KAlF4 [P4/mmm], electrons
functional: HSE06 with spin–orbit coupling
highest power factor normalised by the relaxation time at 300 K: 3.1 ×10¹⁰ W/(m K² s)
highest power factor normalised by the relaxation time at 600 K: 8.7 ×10¹⁰ W/(m K² s)
highest power factor normalised by the relaxation time at 900 K: 16 ×10¹⁰ W/(m K² s)

Hf1 Rh3 [Pm-3m]
functional: vdW-DF2
average volume per atom: 17 Å^3/atom
experimental value: volume 14.96 Å³/atom (diffraction)

Mo1 Pd4 Pt1 [P2/m]
functional: r2SCAN
D(E_F): 0.87 per eV per atom

C1 Hf2 N5 Nb4 [P3m1]
functional: PET-MAD-S 1.6 (machine-learned potential)
remark: without LO-TO splitting
highest phonon wavenumber at q = 0 (without LO–TO splitting): 623 cm⁻¹

Ba2RuO5 [I4mm]
functional: r2SCAN
static ε_r: 11

Bi1 Ca2 N1 Zn1 [P4/mmm]
functional: r2SCAN
mean force-constant self-term for Ca: 88 N/m
mean force-constant self-term for Zn: 79 N/m
mean force-constant self-term for Bi: 90 N/m
mean force-constant self-term for N: 102 N/m

Ba1 Ca2 Mg1 [P4/mmm]
functional: r2SCAN
average volume per atom: 43 Å^3/atom

Ba1 Pb1 Rb2 Sb2 [Pmc2_1]
functional: r2SCAN+rVV10
calculated spin-orbit-corrected direct band-gap energy: 0.34 eV

Dy1 O4 W1 [Cmmm]
functional: PET-OMat-S (machine-learned potential)
lowest q = 0 optical phonon frequency ν_opt (minus sign if imaginary): -48.28 cm⁻¹

Cu2SiSe3 [Cmc21]
functional: HSE06
enthalpy of formation: -0.4 eV/atom

(11-1)-oriented C16H14CaN2O4 surface [C2/c], top layer O (out of COH2), then H, a half-occupied layer of H, CH2 (out of COH2) and C3OH, from the bulk band edges
functional: HSE06
CBM depth below vacuum: 2.6 eV

rhenium(V) chloride (ReCl5) [P2_1/c]
functional: r2SCAN+rVV10
calculated E_g^SOC: 0.00 eV

AlF3 [Pm-3m], (110) surface, ending in half a plane of F over AlF, from the bulk band edges
functional: HSE06
E_vac − E_VBM: 14.2 eV

MgNi4O8 [R-3m], gap: HSE06, wavelength: 589, thickness: 500
functional: an independent-particle absorption spectrum (r2SCAN+U, shifted to HSE06's gap)
calculated absorption onset relative to the band gap: 0.57 eV
refractive index at a wavelength of 589 nm: 2.85
589 nm birefringence: 0.563

C12H16O2 [P-1]
functional: r2SCAN+rVV10
E(VB) − E(VB−1): 0.01 eV

Ta6MnAl [Pm-3]
functional: r2SCAN
450 nm reflectance: 58 %
550 nm reflectance: 64 %
633 nm reflectance: 65 %
650 nm reflectance: 65 %

Al1 Fe9 La2 [Cmmm]
functional: r2SCAN
saturation magnetic polarisation J_s: 1.27 T
spin polarization P at the Fermi energy: -65 %

As1 P3 Sn2 Zn2 [C2], tin vacancy, in the growth limit that most favours this defect
functional: r2SCAN with HSE06 band edges
remark: further charges may be stable
ΔE_f(q = -4) with the Fermi energy at the VBM: 7.87 eV

BaSrCa2Te4 [P2/m], at 300 K
functional: r2SCAN+rVV10
κ_L ∥ a (within one 100 nm grain): 3.0 W/(m·K)
intragranular κ_lat along the b axis (grain size 100 nm): 3.1 W/(m·K)
lattice thermal conductivity along the c axis within a single 100 nm grain: 3.0 W/(m·K)

Fe5 Hf4 Sc1 [P4/mmm]
functional: MACE-MPA-0 (machine-learned potential)
remark: without LO-TO splitting
highest phonon wavenumber at q = 0 (without LO–TO splitting): 248 cm⁻¹

Ge1 Se1 Th2 [R-3m]
functional: r2SCAN+rVV10
enthalpy of formation: -1.4 eV/atom

Am1 C1 F1 O3 [P-62m]
functional: r2SCAN
absolute value of the spin moment μ_S at the Am site (SOC included): 5.24 μ_B
net spin magnetisation including spin-orbit coupling: 1.94 μB per formula unit

As4 Ba3 Li4 [Immm]
functional: r2SCAN
B/G ratio: 1.45
longitudinal speed of sound: 4.05 km s⁻¹
S-wave velocity V_S: 2.43 km s⁻¹
average speed of sound: 2.69 km s⁻¹
Θ_D: 276 K
κ_min: 0.59 W/(m·K)

Bi1 O19 Ta7 [P6_322]
functional: r2SCAN
E above hull: 9 meV atom⁻¹
atomisation energy per atom: 7.09 eV/atom
density: 8.72 g/cc
formation energy with SOC: -2.919 eV/atom

Ag1 In4 Pd2 Rh1 [R-3m]
functional: r2SCAN
main component V_zz of the EFG tensor at Rh: 0.71 ×10²¹ V/m²
Rh quadrupolar asymmetry parameter η_Q: 0.00
main component V_zz of the EFG tensor at Ag: 1.71 ×10²¹ V/m²
Ag quadrupolar asymmetry parameter η_Q: 0.00

Cd2 S3 Se1 Zn2 [P3m1]
functional: PBEsol
conduction-band effective mass: 0.12 mₑ

Ag1 As1 Ga2 S2 [I-4m2]
functional: r2SCAN
average volume per atom: 22 Å^3/atom

Ba3 In1 S6 Y1 [R-3c]
functional: r2SCAN+rVV10
mean force-constant self-term for Ba: 70 N/m
mean force-constant self-term for Y: 135 N/m
mean force-constant self-term for In: 131 N/m
mean force-constant self-term for S: 90 N/m

La3SnGe [Fmmm]
functional: r2SCAN
main component V_zz of the EFG tensor at Sn: 10.6 ×10²¹ V/m²
Sn quadrupolar asymmetry parameter η_Q: 0.62
main component V_zz of the EFG tensor at Ge: 5.74 ×10²¹ V/m²
Ge quadrupolar asymmetry parameter η_Q: 0.52
Ge quadrupolar coupling constant C_Q (absolute value): 27.2 MHz
highest nuclear quadrupole resonance frequency of germanium: 4.44 MHz

Ce3 Pu1 Rb4 S8 [R-3m]
functional: r2SCAN+rVV10
opposite-spin valence band edge below the VBM: 2.11 eV
spin splitting between the conduction band edges: 0.64 eV

B7 Be1 Zr4 [Cmm2]
functional: r2SCAN
magnetization M: 0.0 μ_B/atom

manganese sulphate (MnSO4) [C2/c]
functional: r2SCAN+U
average volume per atom: 13 Å^3/atom
experimental value: MnSO4 (Cmcm): volume 12.09 Å³/atom (diffraction)